Simulation summary

Compound  Space group  Case  Functional  Remark  Result  measured
Ti3H2  Immm  -  r2SCAN  the crystal is unstable  ΔE for H$_{2}$ release 1.40 eV per molecule  -
Rb2LiCrI6  P-3m1  (10-10) surface, 20.5 Å film  LDA  -  maximum atom-resolved spin moment 2.834 μ_B  -
Er$_{2}$PbSe$_{4}$  Pnma  -  r²SCAN+rVV10  -  average partial charge on lead by Bader partitioning 1.06 e; average partial charge on erbium by Bader partitioning 1.90 e; average partial charge on selenium by Bader partitioning -1.21 e  -
Sc$_{4}$C$_{2}$O  R$\bar{3}$m  -  r2SCAN  -  ρλ product along the least favorable axis 259 ×10⁻¹⁶ Ω m²  -
GaZn$_{2}$AgSe$_{4}$  I$\bar{4}$2m  -  r²SCAN shifted to the HSE06 gap  -  long-wavelength index of refraction 2.57; electronic contribution to the dielectric constant 6.60; RI at 589 nm 2.86; Δn(λ → ∞) 0.012; birefringence at 589 nm 0.025; direct absorption onset at α = 1 μm⁻¹ 1.90 eV  -
Nb$_{2}$CsPS$_{10}$  Pc  -  r²SCAN+rVV10  -  electron band mass 5.80 m_e  -
ZnTi$_{3}$  Pm$\bar{3}$m  -  r2SCAN  -  magnitude of C$_{Q}$(Zn) 0.701 MHz; maximum zinc nuclear quadrupole resonance (NQR) frequency 0.210 MHz  -
AuAg$_{2}$AsSe$_{4}$  I$\bar{4}$  -  r²SCAN+rVV10  -  interband ε$_{2}$ at 3 eV 11; interband ε$_{2}$ at 5 eV 5.1  -
Al$_{3}$CuAs$_{2}$Se$_{2}$  P$\bar{4}$m2  -  r²SCAN, from the elastic constants  -  polycrystalline P-wave velocity V$_{P}$ 5.40 km/s; polycrystalline transverse sound velocity 2.96 km/s; θ$_{D}$ from the elastic constants C$_{ij}$ 346 K  -
Zn$_{2}$PdCaSi  Imm2  -  r2SCAN  -  average Bader volume of Ca 13.8 Å3; average Bader volume of Pd 22.1 Å3; average Bader volume of Zn 17.1 Å3; average Bader volume of Si 19.6 Å3  -
Ag$_{3}$SeI  P2$_{1}$  -  r²SCAN+rVV10  -  E above hull 18 meV atom⁻¹; energy of cohesion 2.90 eV per atom; volumetric mass density 7.21 g/cc; formation energy with SOC -0.157 eV per atom  -
ScPt2Si2  I4/mmm  on the lattice of TbPt2Si2  PBEsol  -  calculated band gap 0.0 eV  -
Al$_{6}$NiRhCo$_{4}$  Imm2  uniaxial strain ε = -1% along [001]  HSE12s  -  calculated band gap 0.0 eV  -
PuBaBr$_{6}$  R$\bar{3}$  -  r²SCAN+rVV10  -  E above hull 52 meV atom⁻¹; energy of cohesion 3.75 eV per atom; volumetric mass density 4.85 g/cc; formation energy with SOC -1.910 eV per atom  -
AgTl$_{2}$AsSe$_{4}$  P1  -  r²SCAN+rVV10  -  ΔE$_{f}$ -0.3 eV per atom  -
Al$_{2}$Sc$_{2}$Ge$_{2}$C  I4/mmm  -  r2SCAN  -  atomic volume 16 Å^3/atom  -
Co$_{2}$LaGe$_{2}$ (101)  I4/mmm  terminated by a half layer of La, with Co beneath  r2SCAN  -  WF 2.9 eV  -
Fe2PdO  Ima2  -  r2SCAN  -  energy of cohesion 4.53 eV per atom; volumetric mass density 7.54 g/cc  -
FeYF$_{6}$  C2/m  free-standing 2D crystal, 1L  r²SCAN+rVV10  -  cleaving energy 0.4 J m-2  -
TlKFr$_{2}$Cl$_{6}$  Fm$\bar{3}$m  -  r²SCAN+rVV10  -  barycentre of the filled part of the Cl 3p band referenced to the valence band edge E$_{v}$ -0.76 eV  -
Y$_{2}$O$_{3}$  Pbca  -  PBEsol  -  atomic volume 14 Å^3/atom  Y2O3 (Ia-3): volume = 15.07 Å³/atom (298 K, diffraction)
ZrS$_{3}$  P2$_{1}$/m  C-for-S substitution (CS) (site 1 of 3), substituted fraction x = 1/24  PET-OMat-S (machine-learned potential)  doubtful: it includes the strain energy of another functional's geometry  ΔE$_{sub}$ 3.9 eV  -
stannite-type InMn$_{2}$CuSe$_{4}$  I$\bar{4}$2m  uniaxial strain ε = -0.5% along [110]  PBEsol  -  electron band mass 0.27 m_e  -
KNa2Au3SbP  R3m  -  r2SCAN  without LO-TO splitting  maximum zone-center phonon frequency (no LO-TO splitting) 329 cm^-1  -